Simulation summary

formula & space group & case & functional & remark & result & observed \\
\hline
GeNb$_{2}$Te$_{4}$ & P2$_{1}$/c & vacant Nb site, site 4e at 0.14 0.71 0.75 & HSE & further charges may be stable & trap level E$_{t}$ − E$_{v}$ (-/0) 0.03 eV; trap depth E$_{c}$ − E$_{t}$ (-/0) 0.21 eV & - \\
Al$_{2}$NbWO$_{4}$Cl$_{8}$ & C2/m & - & r2SCAN+U+rVV10 & - & G 32 GPa; Young's modulus E 78 GPa & - \\
Mn$_{2}$Cm$_{3}$Sb$_{3}$O$_{14}$ & R$\bar{3}$m & - & r2SCAN+U & - & effective valence band density of states (300 K) 4.3e+20 per cm³; separation of the two highest valence bands in the VBM spin channel 0.00 eV; energy distance to the opposite-spin VBM 0.59 eV & - \\
Ba$_{3}$Si$_{2}$P$_{4}$ & C2/c & - & r2SCAN+rVV10 & - & B$_{0}$ 47 GPa & - \\
LiZn$_{8}$GaSe$_{2}$S$_{8}$ & P2$_{1}$ & - & r²SCAN & - & magnetization M 0.00 μB/atom & - \\
Ba$_{3}$Zn$_{2}$Ga$_{3}$ & C2/m & - & r²SCAN & - & ΔH$_{f}$ -0.35 eV per atom & - \\
SrGeO3 & Pm-3m & - & LAK & - & calculated smallest direct gap 1.78 eV & smallest direct gap 3.5 eV (cubic perovskite) \\
Si$_{0.579}$C$_{0.126}$N$_{0.295}$:H glass (5 at.% H, density 2.424 g/cm³) & - & - & r2SCAN+rVV10 & a learned potential made the glass & harmonic phonon specific heat at 500 K 0.966 kJ/(kg K); harmonic phonon specific heat at 600 K 1.02 kJ/(kg K) & - \\
FeScO3 & P63/mmc & - & r²SCAN & - & mean atomic spin moment of iron including its induced spin density 4.69 Bohr magnetons & - \\
Sn$_{2}$PtS$_{6}$ & P$\bar{3}$m1 & - & rev-vdW-DF2 & - & Hill-averaged shear modulus G$_{H}$ 24.99 GPa; Hill Young's modulus E$_{H}$ 61.96 GPa; single-crystal elastic constant C11 145.2 GPa; single-crystal elastic constant C12 40.61 GPa; single-crystal elastic constant C13 18.79 GPa & - \\
TiCuB & P$\bar{3}$m1 & - & GGA-PBEsol & - & ΔH$_{f}$ -0.47 eV per atom & - \\
Pd$_{3}$Ni$_{3}$Ag$_{2}$AuIn$_{6}$ & R3 & - & HSE & - & ΔH$_{f}$ -0.32 eV per atom & - \\
Sc$_{2}$IrPdGa$_{4}$ & Amm2 & - & r²SCAN & - & unscreened Drude ħω_p 4.36 eV; minimum Drude plasma frequency over polarization directions 3.74 eV; lowest plasmon energy 14.61 eV; quasi-static Q$_{LSPR}$ (−ε$_{1}$/ε$_{2}$) at 633 nm 0.14; solar absorptance α$_{s}$ (opaque) 43 %; visible light transmittance of a 10 nm film 30 % & - \\
BiIn$_{2}$AlSe$_{6}$ & C2/c & - & r2SCAN+rVV10 shifted to the HSE06 gap & - & calculated E$_{onset}$ − E$_{g}$ 0.39 eV; threshold energy for direct absorption of 10 per micrometer 2.59 eV; α at 589 nm (direct transitions only) 0.12 per μm; theoretical maximum power conversion efficiency of a 0.5 μm thick solar cell from direct absorption 14.6 % & - \\
TlNpH$_{2}$Br$_{8}$ & P$\bar{1}$ & - & r2SCAN+rVV10 & - & magnetization M 0.00 μB/atom & - \\
V$_{2}$NH & R$\bar{3}$m & - & r²SCAN & - & magnetization M 0.00 μB/atom & - \\